Simulation summary

GGA-PBEsol gives Sn3Ge7Si2 (Cm) a mean atomic volume of 25.0 Å^3/atom.
r²SCAN gives PdCm2O4 (Cmce) a minimum Pd–O interatomic distance of 2.05 Å and a Cm–O nearest-neighbor distance of 2.28 Å.
r²SCAN predicts that Ni3Ti4 (R-3) has an EFG V_zz (Ni) of -1.91 ×10²¹ V/m², a Ni-site field-gradient asymmetry parameter of 0.93, an absolute value of eQV_zz/h at the nickel nucleus of 7.49 MHz and a highest Ni NQR frequency of 4.25 MHz.
r²SCAN+U predicts that RuMnLaSrO6 (Pc) has an average net Bader charge per Sr atom of 1.62 e, an average net Bader charge per La atom of 2.16 e, an average net Bader charge per Mn atom of 1.62 e, an average net Bader charge per Ru atom of 2.03 e and an average net Bader charge per O atom of -1.24 e.
r²SCAN gives Rh6ScGe4 (P-6m2) a reflectance at a wavelength of 450 nm of 48 %, a reflectance at a wavelength of 550 nm of 52 %, a reflectance at a wavelength of 633 nm of 54 % and a reflectance at a wavelength of 650 nm of 55 %.
r²SCAN predicts that murashkoite (FeP) has a mean atomic volume of 11.3 Å^3/atom. In the lab, it shows a volume of 11.80 Å³/atom (diffraction).
r²SCAN + SOC predicts that conduction-band electrons in TlBF4 (Pnma) has a thermopower S with 1e+18 carriers/cm³ at 900 K of -703 μV/K, a thermopower S with 1e+19 carriers/cm³ at 900 K of -505 μV/K, a thermopower S with 1e+20 carriers/cm³ at 900 K of -309 μV/K and a thermopower S with 1e+21 carriers/cm³ at 900 K of -129 μV/K.
r²SCAN gives BaCaP4O12 (P21/c) (at 300 K) a third- to second-order force ratio F_3/F_2 in percent at classical thermal displacements of 13.
r²SCAN+rVV10 shifted to the HSE06 gap predicts that tetragonal BiOBr (P4/nmm) has a long-wavelength limit of the optical refractive index n_∞ of 2.44, a clamped-ion dielectric permittivity ε(∞) of 5.95, a 589 nm refractive index of 2.56, a birefringence in the long-wavelength limit of 0.204, an optical birefringence at 589 nm of 0.235 and a reciprocal dispersive power of 17. Measurements on BiOBr (layered BiOBr, P4/nmm) find a refractive index of 2.2 (nanostructure, at 1550 nm, in the basal plane, spectral ellipsometry).
HSE gives Sn2Cu2Ag (P-6m2) (remark: doubtful: it includes the strain energy of another functional's geometry) an E_form of 0.20 eV atom⁻¹.
r²SCAN predicts that CrErB4 (Pbam) has a mean Bader atomic volume of erbium of 12.8 Å3, a mean Bader atomic volume of chromium of 9.3 Å3 and a mean Bader atomic volume of boron of 8.9 Å3.
r²SCAN + SOC gives Ba2KIO6 (R-3) a r²SCAN bandgap including SOC of 3.72 eV.